Calculated properties

[r²SCAN] monoclinic CaMg2In8 (C2/m, #12): V/N = 24.9 Å³ per atom
[PBEsol+D3] tetragonal In (I4/mmm, #139), uniaxial [001] strain of +1%: V/N = 24.7 Å³ per atom [experimental value: unstrained In (I4/mmm): volume 25.49 Å³/atom (diffraction)]
[GGA-PBEsol] rhombohedral MgMnC2O6 (R-3, #148), -0.5% (10-10) biaxial strain: V/N = 9.6 Å³ per atom
[r²SCAN+U] monoclinic CuZnAs2O7 (P21/c, #14): V/N = 12.1 Å³ per atom
[r²SCAN] monoclinic CdGeAsP (Cc, #9): V/N = 23.8 Å³ per atom
[r²SCAN+rVV10] monoclinic PoSeS (P21/m, #11): V/N = 27.8 Å³ per atom
[GGA-PBEsol] Hf5Zr3S4 (Cm): V/N = 19.1 Å³ per atom
[r²SCAN] Hf4Zr3Ti3Rh2 (R-3m), 1 + 1 superlattice: V/N = 19.5 Å³ per atom
[r²SCAN] CaF2 (P-62m): V/N = 12.1 Å³ per atom [experimental value: CaF2 (Fm-3m): volume 13.59 Å³/atom (diffraction)]
[r²SCAN] hexagonal LaNiSb (P63/mmc, #194): V/N = 23.8 Å³ per atom
[HSE06] cubic Sr2ScNbO6 (Fm-3m, #225): V/N = 13.2 Å³ per atom
[r²SCAN+rVV10] orthorhombic BiCuTe2 (Pnma, #62): V/N = 29.7 Å³ per atom
[SevenNet-l3i5 (machine-learned potential)] Ir2ZnGa (I4/mmm): V/N = 14.1 Å³ per atom
[r²SCAN+D3(BJ)] LiInO2 (I-42d): V/N = 12.6 Å³ per atom
[r²SCAN] corundum-type In2O3 (R-3c), -1.5% biaxial strain in the (11-20) plane: V/N = 12.5 Å³ per atom [experimental value: unstrained In2O3 (R-3c): volume 12.61 Å³/atom (diffraction)]
[HSE06] LaRh3Te6 (Cmc21), no spin: V/N = 28.4 Å³ per atom
[CHGNet 0.3.0 (machine-learned potential)] rhombohedral CrNiO3 (R-3, #148): V/N = 10.0 Å³ per atom
[r²SCAN+rVV10] tetragonal Ca2Sn2AsP (P4mm, #99): V/N = 26.0 Å³ per atom
[r²SCAN] tetragonal Ni2RhCu (I4/mmm, #139): V/N = 11.7 Å³ per atom
[r²SCAN+U] triclinic Mn6O5F7 (P1, #1): V/N = 11.4 Å³ per atom
[r²SCAN] tetragonal Zn4SSeTe2 (I-42m, #121): V/N = 24.7 Å³ per atom
[r²SCAN+D3(BJ)] periclase (MgO): V/N = 9.1 Å³ per atom [experimental value: volume 9.34 Å³/atom (diffraction)]
[r²SCAN+U] Mg2CrTa2O8 (P-1): V/N = 11.4 Å³ per atom
[r²SCAN] tetragonal Sr2Pt3Ga4Al (P-4m2, #115): V/N = 19.9 Å³ per atom
[r²SCAN+rVV10] Al5Sb3Te3 (Pmm2): V/N = 30.6 Å³ per atom
[r²SCAN] monoclinic Na2Ti6O13 (C2/m, #12): V/N = 12.2 Å³ per atom [experimental value: volume 12.20 Å³/atom (diffraction)]
[r²SCAN] LuRu4B4 (I41/acd): V/N = 11.4 Å³ per atom [experimental value: volume 11.43 Å³/atom (diffraction)]
[r²SCAN+rVV10] rhombohedral KScIn2Cl6 (R-3, #148): V/N = 29.2 Å³ per atom
[r²SCAN] tetragonal CdZr2O2 (I4/mmm, #139): V/N = 16.0 Å³ per atom
[r²SCAN] cubic Ta4As3 (I-43d, #220): V/N = 17.1 Å³ per atom
[r²SCAN] monoclinic Cu3Zn(P2O7)2 (P21/c, #14): V/N = 11.1 Å³ per atom
[vdW-DF3-opt2] tetragonal MgBeGe2P4 (I-4, #82), -2.4% (001) biaxial strain: V/N = 19.2 Å³ per atom